DFT results

PBEsol+DMFT gives RuFe2ZnC (P4/mmm, no. 123) (at 10 GPa) an electronic specific-heat coefficient γ of 67.55 mJ/(mol K²).
PBEsol+DMFT gives VFeIrNi (P-1, no. 2) an electronic specific-heat coefficient γ of 20.188 mJ/(mol K²).
PBEsol+DMFT gives In3TiSn2O6 (C2/m, no. 12) (C2/m order with 56% unlike pairs) an electronic specific-heat coefficient γ of 8.09 mJ/(mol K²).
PBEsol+DMFT gives PdCoO2 delafossite (+3% shear strain between [1-100] and [0001]) an electronic specific-heat coefficient γ of 1.444 mJ/(mol K²). In the lab, unstrained PdCoO2 (R-3m) shows a Sommerfeld coefficient of 1.28 mJ/(mol K²).
PBEsol+DMFT predicts that nickel (Ni) (Fm-3m, no. 225) has an electronic specific-heat coefficient γ of 22.54 mJ/(mol K²). As measured, it has a Sommerfeld coefficient of 7.04 mJ/(mol K²) (from the low-temperature heat capacity).
PBEsol+DMFT gives TiAlSe (P4/nmm, no. 129) an electronic specific-heat coefficient γ of 5.547 mJ/(mol K²).
PBEsol+DMFT gives Fe4CoGa5 (P4/mmm) an electronic specific-heat coefficient γ of 53.98 mJ/(mol K²).
PBEsol+DMFT gives TaRh4 (I4/mmm, no. 139) an electronic specific-heat coefficient γ of 15.780 mJ/(mol K²).
PBEsol+DMFT predicts that a (110) slab of TiWN (I4_1md, no. 109) (4.5 Å film) has an electronic specific-heat coefficient γ of 8.232 mJ/(mol K²).
PBEsol+DMFT predicts that LaRh (P2_1/m, no. 11) has an electronic specific-heat coefficient γ of 1.614 mJ/(mol K²).
PBEsol+DMFT gives Ni7Ge (Fm-3m, no. 225) (+3.6% biaxial strain in the (001) plane) an electronic specific-heat coefficient γ of 82.32 mJ/(mol K²).
PBEsol+DMFT gives Mn4CP (I422, no. 97) an electronic specific-heat coefficient γ of 115.38 mJ/(mol K²).
PBEsol+DMFT predicts that Sr2CuPd3P4 (P-4m2) (-1.5% biaxial strain in the (001) plane) has an electronic specific-heat coefficient γ of 8.36 mJ/(mol K²).
PBEsol+DMFT gives Fe2CoB2 (Immm, no. 71) (at 15 GPa) an electronic specific-heat coefficient γ of 34.050 mJ/(mol K²).
PBEsol+DMFT predicts that CoPt3Ni2 (C2/m, no. 12) has an electronic specific-heat coefficient γ of 71.94 mJ/(mol K²).
PBEsol+DMFT predicts that the (100) surface of TaPd3 (Pmmn) (4.5 Å film) has an electronic specific-heat coefficient γ of 5.168 mJ/(mol K²).
PBEsol+DMFT predicts that SrNbPS2 (P4/mmm, no. 123) has an electronic specific-heat coefficient γ of 4.110 mJ/(mol K²).
PBEsol+DMFT predicts that a (10-10) slab of MnAl5 (P-62m, no. 189) (8.1 Å film) has an electronic specific-heat coefficient γ of 7.836 mJ/(mol K²).
PBEsol+DMFT predicts that Ni6InPdSn3Sb (Pmm2, no. 25) has an electronic specific-heat coefficient γ of 23.29 mJ/(mol K²).
PBEsol+DMFT predicts that Co3Pt6Ni2Pd (P-1) has an electronic specific-heat coefficient γ of 284.5 mJ/(mol K²).
PBEsol+DMFT predicts that TaNi (P4/mmm) has an electronic specific-heat coefficient γ of 5.028 mJ/(mol K²).
PBEsol+DMFT gives Nb2Ge3 (I4/mmm) an electronic specific-heat coefficient γ of 6.085 mJ/(mol K²).
PBEsol+DMFT gives CoNi5Cu4 (P4/mmm) an electronic specific-heat coefficient γ of 89.19 mJ/(mol K²).
PBEsol+DMFT predicts that MgPd5As (P4/mmm, no. 123) has an electronic specific-heat coefficient γ of 4.298 mJ/(mol K²).